compound & space group & method & remark & result & experiment \\
\hline
MnZrSe$_{3}$ & C2/m, monoclinic & DFT-r2SCAN & - & energy above hull 85 meV/atom; cohesive energy 4.54 eV/atom; density 5.20 g/cm³ & - \\
Mg$_{2}$Zn$_{3}$Ga$_{3}$ & Pmmm, orthorhombic & DFT-r2SCAN & - & elastic constant (C44) 21.3 GPa; elastic constant (C55) 14.9 GPa; elastic constant (C66) 16.7 GPa & - \\
CrAs & Pnma & r²SCAN+D3 & - & formation energy -0.42 eV/atom & - \\
Y$_{4}$Mg$_{3}$Pt & P4/mmm, tetragonal & DFT-r2SCAN & - & formation energy -0.41 eV/atom & - \\
C6H9Br2IN2 & P-1 & r²SCAN+rVV10 & - & distance to the next valence band 0.00 eV & - \\
BaSrCuZn & R3m & r²SCAN+rVV10 & - & quadrupole coupling size (Sr) 0.892 MHz; highest NQR line (Sr) 0.149 MHz; field gradient Vzz (Cu) 4.17 ×10²¹ V/m²; field gradient's asymmetry (Cu) 0.00; quadrupole coupling size (Cu) 22.2 MHz; highest NQR line (Cu) 11.1 MHz & - \\
Pd$_{5}$Pt$_{4}$In$_{4}$ & I4/m, tetragonal & DFT-r2SCAN & - & permittivity at 633 nm (ε1) -7.3; permittivity at 633 nm (ε2) 16 & - \\
C$_{15}$H$_{18}$N$_{2}$O$_{2}$ & P$\bar{1}$, triclinic & r²SCAN+rVV10 & - & electrons per atom (filled shells, N 2p) 3.9; band centre from the valence band top (filled shells, N 2p) -5.80 eV & - \\
HfZrVTe$_{2}$ & I4mm, tetragonal & r²SCAN+D4 & - & volume 24.2 Å³/atom & - \\
a-Ge–Sb–Te (11 at.% Ge, 10 at.% Sb and 79 at.% Te) & - & r²SCAN with HSE06's shift & a learned potential made the glass; this method failed a lab check: Tauc gap, between like materials & calculated Tauc gap 0.470 eV & - \\
C$_{16}$H$_{8}$O$_{10}$V$_{2}$ & I4$_{1}$22, tetragonal & r²SCAN+rVV10 & - & largest spin moment within a sphere 1.47 μB; mean spin splitting in the top 1 eV of filled states 0.009 eV; mean spin splitting in the bottom 1 eV of empty states 0.008 eV; best other order less best altermagnet 0.0 meV per magnetic atom & - \\
chromium germanium carbide MAX phase & P6$_{3}$/mmc, hexagonal & B3LYP & - & isotropic shear modulus 84.1 GPa; isotropic Young's modulus 209 GPa; isotropic Poisson's ratio 0.240; elastic constant C11 262 GPa; elastic constant C12 106 GPa; elastic constant C13 61.5 GPa & shear modulus = 80 GPa (ultrasound), Young's modulus = 245 GPa, Poisson's ratio = 0.29 (ultrasound) \\